[r2SCAN+U+rVV10] Co(H2SeO3)2Cl2·2H2O (space group P21/c): heat of formation = -1.0 eV atom⁻¹
[r²SCAN] L11 CoPt (space group R-3m): heat of formation = -0.1 eV atom⁻¹ [experiment: CoPt (P4/mmm): formation enthalpy -25 kJ/mol, or -0.13 eV/atom (thermochemical compilation)]
[vdW-DF-cx] Sc3SbSe2Te4 (space group R3m) (remark: doubtful: it includes the strain energy of another functional's geometry): heat of formation = -1.1 eV atom⁻¹
[GGA-PBEsol] YIn2AlN4 (space group I4/mmm): heat of formation = -0.6 eV atom⁻¹
[HSEsol] In3AsTe3 (space group Cm): heat of formation = -0.4 eV atom⁻¹
[vdW-DF2] Zn2Mo3O8 (space group P63mc): heat of formation = -2.1 eV atom⁻¹
[rev-vdW-DF2] ordered Sn0.4Ge0.6 (space group R3m): heat of formation = 0.0 eV atom⁻¹
[r2SCAN+rVV10] KNiUTe3 (space group Cmcm): heat of formation = -0.9 eV atom⁻¹